First-principles data

crystal	symmetry	method	result	expt.
KNp2I6	P-31m	r²SCAN+rVV10	cohesive energy 3.52 eV/atom; states at Fermi level 0.63 per eV per atom; unenhanced Sommerfeld coefficient 13.41 mJ/(mol K²); density 5.15 g/cm³; formation energy with spin-orbit coupling -1.277 eV/atom	-
Zr2Al5Si	Pbam	r2SCAN	energy above hull 93 meV/atom; cohesive energy 4.68 eV/atom; states at Fermi level 0.51 per eV per atom; unenhanced Sommerfeld coefficient 9.52 mJ/(mol K²); density 4.27 g/cm³	-
Ca3GaBi3	Pnma	r²SCAN+rVV10	energy above hull 7 meV/atom; cohesive energy 3.30 eV/atom; states at Fermi level 0.04 per eV per atom; unenhanced Sommerfeld coefficient 0.70 mJ/(mol K²); density 6.31 g/cm³; formation energy with spin-orbit coupling -0.810 eV/atom	-
Ca4GeN4	P21/c	r2SCAN	vibrational entropy (50 K) 8.1 J/(mol K); vibrational entropy (100 K) 40.5 J/(mol K); vibrational entropy (200 K) 117.9 J/(mol K); vibrational entropy (298 K) 183.6 J/(mol K); vibrational entropy (600 K) 323.1 J/(mol K); vibrational entropy (1000 K) 432.9 J/(mol K)	-
LaY2Co2B2N3	I4/mmm	PBEsol+DMFT	electronic heat capacity coefficient γ 5.46 mJ/(mol K²)	-
RbNa2Au3As2	R-3m	r²SCAN+rVV10	isochoric heat capacity (50 K) 104.8 J/(mol K); isochoric heat capacity (100 K) 160.8 J/(mol K); isochoric heat capacity (200 K) 188.0 J/(mol K); isochoric heat capacity (298 K) 194.4 J/(mol K); isochoric heat capacity (600 K) 198.4 J/(mol K); isochoric heat capacity (1000 K) 199.2 J/(mol K)	-
iron diiodide (FeI2)	C2/m	r²SCAN+U+rVV10	vibrational entropy (50 K) 26.4 J/(mol K); vibrational entropy (100 K) 62.7 J/(mol K); vibrational entropy (200 K) 109.5 J/(mol K); vibrational entropy (298 K) 138.3 J/(mol K); vibrational entropy (600 K) 189.9 J/(mol K); vibrational entropy (1000 K) 228.0 J/(mol K)	FeI2 (CdI2 type (I), P-3m1): standard entropy 40 cal/(mol K) (298 K)
Ta3Al3B	Fd-3m	r2SCAN	energy above hull 90 meV/atom; cohesive energy 6.24 eV/atom; states at Fermi level 0.29 per eV per atom; unenhanced Sommerfeld coefficient 4.83 mJ/(mol K²); density 10.06 g/cm³; formation energy with spin-orbit coupling -0.415 eV/atom	-
Zn3Au9Sr	C2/m	r2SCAN	energy above hull 0.0 meV/atom; cohesive energy 3.18 eV/atom; states at Fermi level 0.29 per eV per atom; unenhanced Sommerfeld coefficient 8.8 mJ/(mol K²); density 14.46 g/cm³; formation energy with spin-orbit coupling -0.338 eV/atom	-
InPdIrSc	F-43m	r2SCAN	energy above hull 51 meV/atom; cohesive energy 5.21 eV/atom; states at Fermi level 0.47 per eV per atom; unenhanced Sommerfeld coefficient 4.48 mJ/(mol K²); density 11.2 g/cm³; formation energy with spin-orbit coupling -0.782 eV/atom	-
Al2Zn3Te6	R3	r²SCAN+rVV10	isochoric heat capacity (50 K) 112 J/(mol K); isochoric heat capacity (100 K) 190 J/(mol K); isochoric heat capacity (200 K) 244 J/(mol K); isochoric heat capacity (298 K) 260 J/(mol K); isochoric heat capacity (600 K) 271 J/(mol K); isochoric heat capacity (1000 K) 273 J/(mol K)	-
MnGaTaO6	P42nm	r²SCAN+U	isochoric heat capacity (50 K) 17.1 J/(mol K); isochoric heat capacity (100 K) 55.8 J/(mol K); isochoric heat capacity (200 K) 124.2 J/(mol K); isochoric heat capacity (298 K) 163.8 J/(mol K); isochoric heat capacity (600 K) 205.2 J/(mol K); isochoric heat capacity (1000 K) 216.9 J/(mol K)	-
V2TaN	C2/m	PBEsol+DMFT	electronic heat capacity coefficient γ 7.320 mJ/(mol K²)	-
GaIn2Co2	Immm	r2SCAN	energy above hull 69 meV/atom; cohesive energy 3.43 eV/atom; states at Fermi level 0.34 per eV per atom; unenhanced Sommerfeld coefficient 4.00 mJ/(mol K²); density 8.59 g/cm³	-
InPtLa	P-62m	r2SCAN	energy above hull 0.0 meV/atom; cohesive energy 5.11 eV/atom; states at Fermi level 0.79 per eV per atom; unenhanced Sommerfeld coefficient 5.58 mJ/(mol K²); density 10.35 g/cm³; formation energy with spin-orbit coupling -1.089 eV/atom	Sommerfeld coefficient 7.35 mJ/(mol K²) (at a low temperature, from the heat capacity, on a polycrystal)
Ti6CSb2	I4/mmm	r2SCAN	energy above hull 74 meV/atom; cohesive energy 5.09 eV/atom; states at Fermi level 0.64 per eV per atom; unenhanced Sommerfeld coefficient 13.50 mJ/(mol K²); density 6.16 g/cm³; formation energy with spin-orbit coupling -0.552 eV/atom	-